Computed values

Q: What does ΔSCF r2SCAN with Berry-phase dipoles give for the NV⁻ colour centre in diamond with strain components (−0.5%, −0.5%, +0.25%)?
A: The Stark dipole along z is 2.24 D.

Q: What does r2SCAN give for CeMn2 in Fd-3m?
A: The density is 7.04 g/cm³, the energy above competing phases is 18 meV/atom, the cohesive energy is 3.47 eV/atom and the states at Fermi level is 1.02 per eV per atom.

Task: estimate the r2SCAN+rVV10 result for GeIBr in Pnma.
Answer: net magnetic moment 0.0 μB/atom

Q: What does r2SCAN give for BaCaN in R3m?
A: The formation energy is -0.7 eV/atom.

In the lab, CdAl2S4 (I-4) shows a band gap of 3.94 eV (single crystal, 85 K, transmittance and reflectance) and a density of 3 g/cm³.
Task: estimate the HSE06 result for defect chalcopyrite CdAl2S4.
Answer: calculated least direct gap 3.95 eV, density 3.03 g/cm³ and energy above competing phases -34 meV/atom

Task: estimate the PBEsol result for alpha-LiAlO2 (at a pressure of 3 GPa).
Answer: change in volume -2.003 %

Task: estimate the PBEsol result for BaHg in Pm-3m.
Answer: elastic constant C44 19.01 GPa, Poisson's ratio (Hill average) 0.259, longitudinal speed of sound in a polycrystal 2.489 km/s, transverse speed of sound in a polycrystal 1.419 km/s and elastic Debye temperature 144.8 K

Measurements on LiBO2 (P21/c) find an optical gap of 7.56 eV (vacuum-UV transmission cutoff).
Q: What does HSE06 give for LiBO2 in R3?
A: The calculated band gap is 6.7 eV.